Calculated properties

Crystal, Symmetry, observed, Functional, Result
Pd2BiTe, Pbcm, -, r2SCAN meta-GGA, hull distance 9 meV/atom; atomisation energy per atom 3.53 eV per atom; DOS(EF) 0.44 per eV per atom; band value of the electronic specific heat coefficient 4.12 mJ/(mol K²); mass per unit volume 10.29 g/cm^3; formation energy with SOC -0.314 eV per atom
Rb2CrNpS4, P2/m, -, r2SCAN+rVV10, hull distance 78 meV/atom; atomisation energy per atom 4.33 eV per atom; DOS(EF) 0.25 per eV per atom; band value of the electronic specific heat coefficient 4.80 mJ/(mol K²); mass per unit volume 4.88 g/cm^3; formation energy with SOC -1.487 eV per atom
Ba2Rh4Sn3Sb, P-4m2, -, r2SCAN meta-GGA, hull distance 39 meV/atom; atomisation energy per atom 4.49 eV per atom; DOS(EF) 0.62 per eV per atom; band value of the electronic specific heat coefficient 14.6 mJ/(mol K²); mass per unit volume 8.29 g/cm^3; formation energy with SOC -0.670 eV per atom
Fe4Co3, R-3m, -, r2SCAN meta-GGA, hull distance 89 meV/atom; atomisation energy per atom 4.80 eV per atom; DOS(EF) 0.47 per eV per atom; band value of the electronic specific heat coefficient 7.77 mJ/(mol K²); mass per unit volume 8.33 g/cm^3
Co2PdPt8, C2/m, -, r2SCAN meta-GGA, hull distance 23 meV/atom; atomisation energy per atom 5.46 eV per atom; DOS(EF) 0.94 per eV per atom; band value of the electronic specific heat coefficient 24.3 mJ/(mol K²); mass per unit volume 18.39 g/cm^3; formation energy with SOC -0.083 eV per atom
CrMn2Fe, P4/mmm, -, r2SCAN meta-GGA, hull distance 52 meV/atom; atomisation energy per atom 3.60 eV per atom; DOS(EF) 0.48 per eV per atom; band value of the electronic specific heat coefficient 4.48 mJ/(mol K²); mass per unit volume 7.26 g/cm^3
Sc3Pd4Al2, P-3m1, -, r2SCAN meta-GGA, hull distance 66 meV/atom; atomisation energy per atom 4.83 eV per atom; DOS(EF) 0.57 per eV per atom; band value of the electronic specific heat coefficient 12.15 mJ/(mol K²); mass per unit volume 6.81 g/cm^3
Nb2Mn4Zn3C3, C2/c, -, r2SCAN meta-GGA, hull distance 50 meV/atom; atomisation energy per atom 4.66 eV per atom; DOS(EF) 0.33 per eV per atom; band value of the electronic specific heat coefficient 9.4 mJ/(mol K²); mass per unit volume 7.33 g/cm^3
CaTh3N4, Pm-3m, -, r2SCAN meta-GGA, hull distance 16 meV/atom; atomisation energy per atom 6.55 eV per atom; DOS(EF) 0.24 per eV per atom; band value of the electronic specific heat coefficient 4.48 mJ/(mol K²); mass per unit volume 9.78 g/cm^3; formation energy with SOC -1.667 eV per atom
Nb2PtSe4S2, C2/m, -, r2SCAN+rVV10, hull distance 36 meV/atom; atomisation energy per atom 4.93 eV per atom; DOS(EF) 0.16 per eV per atom; band value of the electronic specific heat coefficient 3.33 mJ/(mol K²); mass per unit volume 6.56 g/cm^3; formation energy with SOC -0.857 eV per atom
VCrRuGa, F-43m, -, r2SCAN meta-GGA, hull distance 13 meV/atom; atomisation energy per atom 4.66 eV per atom; DOS(EF) 0.56 per eV per atom; band value of the electronic specific heat coefficient 5.32 mJ/(mol K²); mass per unit volume 8.46 g/cm^3
Na3TlNp2Te6, C2/m, -, r2SCAN+rVV10, hull distance 30 meV/atom; atomisation energy per atom 3.60 eV per atom; DOS(EF) 0.29 per eV per atom; band value of the electronic specific heat coefficient 8.3 mJ/(mol K²); mass per unit volume 6.41 g/cm^3; formation energy with SOC -1.028 eV per atom
Y6Sc2Ag, P42/mnm, -, r2SCAN meta-GGA, hull distance 102 meV/atom; atomisation energy per atom 3.93 eV per atom; DOS(EF) 1.12 per eV per atom; band value of the electronic specific heat coefficient 23.85 mJ/(mol K²); mass per unit volume 4.56 g/cm^3
UHf2Se6, C2/m, -, r2SCAN+rVV10, hull distance 49 meV/atom; atomisation energy per atom 5.44 eV per atom; DOS(EF) 0.28 per eV per atom; band value of the electronic specific heat coefficient 5.85 mJ/(mol K²); mass per unit volume 7.19 g/cm^3; formation energy with SOC -1.490 eV per atom
CaAu4InGa2, R-3m, -, r2SCAN meta-GGA, hull distance 94 meV/atom; atomisation energy per atom 3.38 eV per atom; DOS(EF) 0.36 per eV per atom; band value of the electronic specific heat coefficient 6.72 mJ/(mol K²); mass per unit volume 10.95 g/cm^3; formation energy with SOC -0.399 eV per atom
LaAu2In4, Pnma, "Sommerfeld coefficient 4.998 mJ/(mol K²) (at a low temperature, from the heat capacity, on a single crystal)", r2SCAN meta-GGA, hull distance 0.0 meV/atom; atomisation energy per atom 3.47 eV per atom; DOS(EF) 0.30 per eV per atom; band value of the electronic specific heat coefficient 4.97 mJ/(mol K²); mass per unit volume 10.03 g/cm^3; formation energy with SOC -0.580 eV per atom